Formula, Symmetry, System, Theory, Remark, Result, lab value
hexagonal ZrTiSbAs, #186, -, r²SCAN, -, bulk elastic modulus 112 GPa, -
Ba2IrO4, I4/mmm, -, r2SCAN+SOC, -, density of electronic states g(E) within roughly 0.2 eV on either side of the Fermi level 0.438 states/eV per atom, -
monoclinic Sc4CoRh, #15, -, r²SCAN, -, DOS(E_F) 0.63 per eV per atom, -
CuAu(101) in contact with ζ-Fe2N-structured W2C(111), -, -, r2SCAN+rVV10, -, W_sep 2.99 J/m^2; adhesion work (no more than twice the surface energy of the metal) 2.81 J/m^2; contact angle θ 0 deg; vertical distance across the interface 1.56 angstrom, -
monoclinic La4AsN2Te2, #12, -, r2SCAN+rVV10, -, conduction-band effective mass 4.50 mₑ, -
InGa4BAs6, P-4m2, "Sn substituting for In, 1 in 4", r²SCAN, -, calculated maximum gap around the Fermi energy 0.527 eV; calculated occupied-unoccupied gap 0.000 eV, -
tetragonal Ag2AlGaS4, #121, -, PBEsol, doubtful, average high-frequency dielectric constant 6.748; long-wavelength refractive index n_∞ averaged over polarisation directions 2.598, -
IrCu7Zn3, Cm, -, r²SCAN, -, Bader volume averaged over Ir sites 18.0 Å3; Bader volume averaged over Cu sites 12.1 Å3; Bader volume averaged over Zn sites 12.6 Å3, -
monoclinic MnTeO4, #13, -, r2SCAN+U, -, energy above the hull (EAH) 24 meV atom⁻¹; D_calc 5.77 g/cc; spin-orbit-corrected formation energy per atom -1.502 eV/atom, -
Mg3SeS2, Immm, "F on Se's site, in the growth that favours it most", r2SCAN with HSE06 band edges, further charges may be stable, formation energy E_f of the defect with charge +1 for a Fermi level at the top of the valence band -1.25 eV, -
TcO2F, Imma, -, r²SCAN, -, CIELAB lightness L* 82; CIELAB red-green coordinate a* -13; b* 45; C* (CIELAB color) 47, -
cubic MgVRhIr, #216, -, r²SCAN, -, Im ε_inter at ħω = 0.5 eV 75; Im ε_inter at ħω = 0.75 eV 42; Im ε_inter at ħω = 1 eV 42; Im ε_inter at ħω = 1.25 eV 35; Im ε_inter at ħω = 1.5 eV 34; Im ε_inter at ħω = 2 eV 24, -
monoclinic Ti4CrCN4, #12, "neutral missing Ti atom (v_Ti) (next to 1 C and 5 N), 30 atoms/cell", r²SCAN, not the ground state, spin polarisation of the electronic states near the Fermi level -10.18 %; M_tot per cell 6.074 μ_B; largest local magnetic moment (spin contribution) 2.313 μ_B, -
hexagonal Be2Ru, #194, -, r²SCAN, -, lattice parameter a 4.322 angstrom; unit-cell edge length c 7.017 angstrom; D_calc 6.967 g/cc; mean distance to the closest neighbouring atom 2.262 angstrom; shortest interatomic distance 2.129 angstrom, -
AgAlS2, P3m1, -2.4% biaxial strain in the (11-20) plane, HSE12, -, calculated E_g 3.00 eV, "unstrained AgAlS2 (I-42d): band gap 3.13 eV (single crystal, room-temperature gap)"
rhombohedral NaLiPb2Br6, #146, -, r2SCAN+rVV10 shifted to the HSE06 gap, -, long-wavelength index of refraction 2.06; ion-clamped dielectric constant 4.25; refractive index at 589 nm 2.15; birefringence in the long-wavelength limit 0.035; 589 nm birefringence 0.041; reciprocal dispersive power 16, -